cesium platinide in P6₃/mmc; r2SCAN + spin-orbit coupling (remark: The undoped crystal's own electrons and holes change the coefficient by 10 μV/K or more up to 10¹⁸ per cm³ at 900 K, and the second set's often at heavier doping and lower temperature too. Those values hang on the gap, and on giving electrons and holes the same relaxation time. HSE06 gives these bands a gap of 2.17 eV; The holes are so heavy that they may hop rather than move in bands, which the calculation assumes); ni at 900 K: 9.4e+16 cm⁻³
SnNb₃S₆ in P6₃22; DFT (r2SCAN); Vzz at the Sn nucleus: -1.74 ×10²¹ V/m²; Sn-site field-gradient asymmetry parameter: 0.00; Vzz at the S nucleus: 3.08 ×10²¹ V/m²; S-site field-gradient asymmetry parameter: 0.40; magnitude of the S quadrupole coupling constant: 5.17 MHz; frequency of the uppermost S NQR line: 2.66 MHz
CrVO4-type indium(III) phosphate in Cmcm; DFT (r2SCAN); rms displacement of O along the a axis at 298 K: 0.087 Å; rms displacement of O along the b axis at 298 K: 0.088 Å; rms displacement of O along c at 298 K: 0.084 Å
Ba₂Ir₃ in Cmce; DFT (r2SCAN); ε1 at 633 nm: 0.60; optical dielectric constant (imaginary part, 633 nm): 16
BAl₃P₃As in Pmm2; DFT (r2SCAN); ΔHf: -0.4 eV per atom
Cu₂Ga₂Te₃S in C2, free holes; r2SCAN + spin-orbit coupling (remark: The undoped crystal's own electrons and holes change the coefficient by 10 μV/K or more up to 10¹⁸ per cm³ at 900 K, and the second set's often at heavier doping and lower temperature too. Those values hang on the gap, and on giving electrons and holes the same relaxation time. r2SCAN usually makes a gap too narrow. HSE06 gives these bands a gap of 1.36 eV); largest ratio of power factor to scattering time at room temperature with a thermopower of at least 100 μV/K in magnitude: 5.7 ×10¹⁰ W/(m K² s); largest ratio of power factor to scattering time at 600 K with a thermopower of at least 100 μV/K in magnitude: 24 ×10¹⁰ W/(m K² s)
B1 indium(III) nitride, uniaxial [110] strain of -3%; GFN1-xTB (tight binding) (remark: without LO-TO splitting); top zone-centre optical mode: 274 1/cm [experiment: InN (F-43m): highest zone-centre phonon 457 cm⁻¹ (film, Raman scattering)]
SiO₂(110) [I-42d]/InGaN₂(010) [wurtzite (10-10)]; r2SCAN+rVV10; shortest film–substrate distance: 1.71 Å
X2-lutetium oxyorthosilicate in C2/c, Mo incorporated on the Lu sublattice (Mo_Lu); the study of a defect in HSE06 (with r2SCAN's lattice and size correction); EC − ED (HSE06): 3.12 eV; HSE06 acceptor ionisation energy of the defect, measured from the top of the valence band: 5.88 eV; deepest defect energy level above the VBM or below the CBM, whichever is closer (DFT-HSE06): 3.11 eV
ordered Zr₀.₅Ti₀.₅N in P2/m; r2SCAN+D3(BJ)-ATM; average volume per atom: 11 A^3/atom
Ba₄AgBi₃O₁₂ in Im-3m; DFT (r2SCAN); Vzz at the Ag nucleus: 0.00 ×10²¹ V/m²; Vzz at the Ba nucleus: -1.76 ×10²¹ V/m²; Ba-site field-gradient asymmetry parameter: 0.00; magnitude of the Ba quadrupole coupling constant: 10.0 MHz; frequency of the uppermost Ba NQR line: 5.02 MHz; Vzz at the Bi nucleus: -35.5 ×10²¹ V/m²
K₄TlF₅ in Immm; DFT (r2SCAN); nearest-neighbour bond length d(K–F): 2.64 Å; nearest-neighbour bond length d(Tl–F): 2.69 Å
C₁₂H₁₁NO₄ in P-1; r2SCAN+rVV10; effective mass of electrons: 6.30 m_0
In₂Al₃P₂Sb₃ in R3m; DFT (r2SCAN) (remark: without LO-TO splitting); top zone-centre optical mode: 429 1/cm
PbPa₂Se₆ in P-31m; r2SCAN+rVV10; effective mass of electrons: 14.00 m_0
ZrRu₅Si₄ in P4/mmm, under +2.25% shear between [001] and [100]; DFT (LDA); electronic DOS in a window of about ±0.2 eV centered on the Fermi energy: 0.445 states/eV per atom